Computed values

DD-r2SCANH with spin-orbit coupling gives Zn3BeS4 (R3m) a computed band gap of 4.43 eV.
DFT (LDA) predicts that LaCaCu2Ga2 (P-3m1) has a computed band gap of 0.00 eV.
r2SCAN+U gives SrCu(CO3)2 (P-1, triclinic) a computed band gap of 2.16 eV.
DFT-HSE06 gives the (110) surface of Sc5ZrAu4 (P4/mmm) (9.3 Å film) a computed band gap of 0.00 eV.
DFT-HSE06 predicts that Al8P7As (Fmm2, orthorhombic) (keeping the Ga8P7As lattice) has a computed band gap of 2.16 eV.
vdW-DF2 predicts that MgTi2Zn (P4mm, tetragonal) (keeping the MgSc2Zn lattice) has a computed band gap of 0.00 eV.
DFT-HSE06 gives Mg2Cd3Se5 (Cm, monoclinic) a computed band gap of 2.27 eV.
DFT-HSE06 gives LiCuPuSe3 (Cmcm, orthorhombic) a computed band gap of 0.66 eV.
DFT-PBEsol predicts that UWN4 (P4/mmm) has a computed band gap of 0.00 eV.
DFT-HSE06 predicts that NaCuCl2 (Pnma, orthorhombic) has a computed band gap of 4.28 eV.
DFT-HSE06 gives YbFe2Ge2 (I4/mmm, tetragonal) (ferromagnetic) a computed band gap of 0.00 eV. As measured, YbFe2Ge2 (I4/mmm) has a band gap of 0 eV (a metal, no gap).
DFT-r2SCAN gives ZnSnF6 (zinc hexafluorostannate) (P312, trigonal) a computed band gap of 4.61 eV.